Calculations on intermetallic FeZn6 (Fm-3m) with PBEsol yield a lowest q = 0 optical phonon frequency ν_opt (minus sign if imaginary) of 56.26 cm^-1.
Calculations on BaSe2F10 (C2/c) with r2SCAN+rVV10 yield a DOS effective mass m*_DOS (holes) of 8.5 m_0, an effective density of states in the valence band at 300 K of 6.3e+20 cm⁻³ and a ΔE(VB1–VB2) of 0.00 eV.
Calculations on RbVBP2O8(OH) (P2_1/c) with r2SCAN+U yield an E above hull of 0.0 meV per atom and a calculated density of 3.15 g/cc.
With r2SCAN+rVV10, we obtain for barium palladium sulfide (Ba6PdS5) (C2/m) (at T = 600 K) a median free path ℓ of the phonons that carry heat of 36 nm, a median heat-carrier speed of 1.9 km s⁻¹ and a median phonon scattering time for heat-carrying modes of 18 ps.
With r2SCAN+rVV10, we obtain for RbCdAuS2 (Pcca) an average self-force constant of Rb of 26 N/m, an average self-force constant of Cd of 86 N/m, an average self-force constant of Au of 122 N/m and an average self-force constant of S of 119 N/m.
With r2SCAN, we obtain for Li2HfF6 (lithium hexafluorohafnate) (P-31m) a volume of 10.9 A^3/atom. Experiment gives Li2HfF6 (P-31m) a volume of 11.06 Å³/atom (293 K, diffraction).
With r2SCAN, we obtain for intermetallic Ca2AgSn (P4/mmm) a principal EFG component Vzz at the Ca site of -1.16 ×10²¹ V/m², a η of the EFG at Ca of 0.35, a magnitude of CQ(Ca) of 1.14 MHz, a highest nuclear quadrupole resonance frequency of calcium of 0.241 MHz, a principal EFG component Vzz at the Ag site of -4.06 ×10²¹ V/m² and a η of the EFG at Ag of 0.00.
Calculations on zirconium niobium carbide (Zr2Nb2C3) (C2/m) with HISS yield a density of states N(E) averaged over approximately EF ± 0.2 eV of 0.240 states/eV per atom.
With r2SCAN + spin-orbit coupling, we obtain for FeCu4ZnAl2 (P4/mmm) a magnetocrystalline anisotropy coefficient of -0.55 MJ/m³, a magnetocrystalline anisotropy energy of -0.35 meV per magnetic atom and a spin-only magnetisation of 0.32 T.
Calculations on PuI3Br (Imma) with r2SCAN+rVV10 yield a principal EFG component Vzz at the Br site of -14.3 ×10²¹ V/m², a η of the EFG at Br of 0.17, a magnitude of CQ(Br) of 107 MHz and a highest nuclear quadrupole resonance frequency of bromine of 53.8 MHz.
Calculations on Ba2Ga3Si (P6/mmm) (-3% biaxial strain in the (11-20) plane) with r2SCAN yield a lowest q = 0 optical phonon frequency ν_opt (minus sign if imaginary) of 63.76 cm^-1.
With r2SCAN, we obtain for Hf6Rh7Al16 (Fm-3m) a volume of 15.7 A^3/atom.
Calculations on Na2Rh2US6 (C2/m) with r2SCAN yield an E above hull of 28 meV per atom, an atomization energy per atom of 4.49 eV atom⁻¹, a calculated density of 5.02 g/cc and a formation energy per atom including spin-orbit coupling of -1.195 eV atom⁻¹.
Calculations on FeB-type hafnium monosilicide with r2SCAN yield a stiffness matrix element C11 of 258 GPa, a stiffness matrix element C12 of 121 GPa, a stiffness matrix element C13 of 85.3 GPa, a stiffness matrix element C22 of 268 GPa, a stiffness matrix element C23 of 82.1 GPa and a stiffness matrix element C33 of 336 GPa.
Calculations on In4As2NP (Cm) with PET-MAD-S 1.6 (machine-learned potential) yield a lowest q = 0 optical phonon frequency ν_opt (minus sign if imaginary) of 44.86 cm^-1.
With DD-RSH-CAM, we obtain for a N atom occupying an O lattice site in BaGeTeO6 (P-6c2) a trap level Et − Ev (+/0) of 2.83 eV, a trap depth Ec − Et (+/0) of 4.14 eV, a trap level Et − Ev (0/−) of 4.50 eV and a trap depth Ec − Et (0/−) of 2.48 eV.
Calculations on MgRhAl3 (Pnma) with r2SCAN yield an electron occupation of the 4d subshell per rhodium atom of 8.6, an occupied Rh 4d band centre relative to EF of -3.22 eV, an electron occupation of the 3p subshell per aluminum atom of 2.3 and an occupied Al 3p band centre relative to EF of -3.63 eV.
Calculations on strontium calcium molybdenum oxide (Sr2CaMoO6) (P2_1/c) with r2SCAN yield an rms displacement u_rms of Mo along [100] at T = 298 K of 0.062 Å, a root-mean-square displacement of molybdenum atoms along b at 298 K of 0.062 Å, an rms displacement of Mo along c at 298 K of 0.062 Å, an rms displacement u_rms of O along [100] at T = 298 K of 0.094 Å, a root-mean-square displacement of oxygen atoms along b at 298 K of 0.096 Å and an rms displacement of O along c at 298 K of 0.096 Å.
Calculations on a Sb antisite on the Bi site in Bi3SbO7 (P-1) (lattice site 2i, frac. coords [0.26, 0.5, 0.88]) with DD-RSH-CAM (remark: further charges may be stable) yield a trap level Et − Ev (2+/0) of 1.64 eV and a trap depth Ec − Et (2+/0) of 2.54 eV.
With r2SCAN, we obtain for europium beryllium hydride (EuBeH4) (Pnma) a volume of 9.8 A^3/atom.
Calculations on intermetallic La3Mg7Ag4 (C2/m) with r2SCAN yield a ħω_p of 2.94 eV, a vF,rms of 3.38 ×10⁵ m/s, an interconnect figure of merit ρλ of 21.3 ×10⁻¹⁶ Ω m², a smallest intraband plasma frequency of 2.33 eV, an ωp,max of 3.54 eV and a ρλ product along the best axis of 15.6 ×10⁻¹⁶ Ω m².
With r2SCAN, we obtain for the (031) surface of Y3MgRuIr2Zn2 (Amm2) (top layer a half layer of Zn, then Y and, on the other side, top layer a half layer of Zn, then MgZn) an average surface formation energy of 1.43 J m-2 and a mean direction-averaged surface stress (tensile positive) of 1.6 N/m.
Calculations on P42/mnm SnO2(100) on P-1 Te3SeO8(001) with r2SCAN+rVV10 yield a W_sep of 0.35 J m-2, a minimum interfacial distance of 2.16 Å and an interfacial dipole of 1.36 eV.
Calculations on As on S's site in skutterudite Co2Ge3S3 (R-3) (site 18f at 0.05 0.45 0.1, in the growth that favours it most) with r2SCAN with HSE06 band edges yield a defect formation energy with EF halfway between the VBM and CBM of -0.10 eV.
Calculations on holes in the valence band of La2AuAs2O (C2/m) with HSE06 + spin-orbit coupling yield a Seebeck coefficient S at T = 300 K and doping concentration 1e+18 cm⁻³ of 415 uV/K, a Seebeck coefficient S at T = 300 K and doping concentration 1e+19 cm⁻³ of 230 uV/K and a Seebeck coefficient S at T = 300 K and doping concentration 1e+20 cm⁻³ of 76 uV/K.
With RPBE, we obtain for the (0001) surface of intermetallic Mg2IrAl (P6_3/mmc) a C adsorption energy (RPBE) of 3.244 eV, a RPBE Ead(CH3) of 1.06 eV and an energy of adsorption of C minus that of CH3 using the Hammer–Hansen–Nørskov revised PBE (RPBE) functional of 2.18 eV.
With mBEEF, we obtain for CdSnAs2 (cadmium tin arsenide) (P-4m2) (-1.2% biaxial strain parallel to (001)) a volume of 28.2 A^3/atom.
Calculations on Sn-119 Moessbauer spectrometry of ordered RuSn0.5Ge0.5 (P4/mmm) with r2SCAN yield an isomeric shift of Sn referred to CaSnO3 or SnO2 of 1.45 mm/s, a quadrupolar splitting for Sn of 0.14 mm/s, a principal EFG component Vzz at the Sn site of -1.69 ×10²¹ V/m² and a η of the EFG at Sn of 0.00.
Calculations on C21H14N2O2 (P-1) with HSE06 yield a calculated lowest direct bandgap of 1.88 eV and a calculated band gap with SOC of 1.83 eV.
Calculations on glassy 21.2Ga2O3-40SnO2-38.8ZnO (mol%) with r2SCAN+rVV10 (remark: a learned potential made the glass) yield a Cahill–Pohl κ_min at 300 K of 0.98 W/m-K, a high-temperature minimum thermal conductivity (Cahill model) of 1.1 W/m-K, a longitudinal sound velocity of 5.19 km s⁻¹ and a transverse sound velocity of 2.70 km s⁻¹.
With r2SCAN, we obtain for LaTiAsO2 (Cmcm) a principal EFG component Vzz at the O site of -1.22 ×10²¹ V/m², a η of the EFG at O of 0.50, a magnitude of CQ(O) of 0.753 MHz and a highest nuclear quadrupole resonance frequency of oxygen of 0.216 MHz.
Calculations on CrS2 (chromium disulfide) (Fd-3m) with r2SCAN yield a relative change in magnetic moment per unit volumetric strain, (dM/M)/(dV/V) of 0.71 and a hydrostatic bulk modulus of 49.3 GPa.